Simulation summary

compound & symmetry & system & functional & remark & result & measured \\
\hline
hexagonal ordered Cs0.5Rb0.5MnBr3 & P-6m2 & - & LDA & not the ground state & electron effective mass 1.42 m_e & - \\
trigonal BaSb(PO4)2 & P-3 & - & HSE & - & calculated band gap 1.22 eV & - \\
orthorhombic K2NaGaP2 & Ibam & electrons in the conduction band & HSE06 + spin-orbit coupling & - & Seebeck coefficient at 900 K (doping 1e+18 per cm³) -717 μV/K; Seebeck coefficient at 900 K (doping 1e+19 per cm³) -519 μV/K; Seebeck coefficient at 900 K (doping 1e+20 per cm³) -325 μV/K; Seebeck coefficient at 900 K (doping 1e+21 per cm³) -151 μV/K & - \\
monoclinic Cu2TiF8 & C2/m & - & r2SCAN+U & - & quadrupole coupling size (Ti) 18.1 MHz; highest NQR line (Ti) 3.84 MHz & - \\
Pbcn W2C(010) on P212121 Ag2GeO3(010) & - & - & r2SCAN+rVV10 & - & shortest distance across 1.93 Å; interface dipole -0.78 eV & - \\
orthorhombic Nb3Rh & Cmcm & - & r²SCAN & - & volume 16.8 Å³/atom & Nb3Rh (Pm-3n): volume 16.73 Å³/atom (diffraction) \\
B0.967In0.033P & P63mc & random solid solution & HSE & - & calculated band gap with spin-orbit coupling 1.71 eV; least direct gap at the points calculated 4.20 eV; calculated gap bowing 1.28 eV & - \\
tetragonal Ag2AuSbTe4 & I-42m & - & r²SCAN & - & lowest optical phonon at the zone centre (negative if imaginary) 21.55 cm⁻¹ & - \\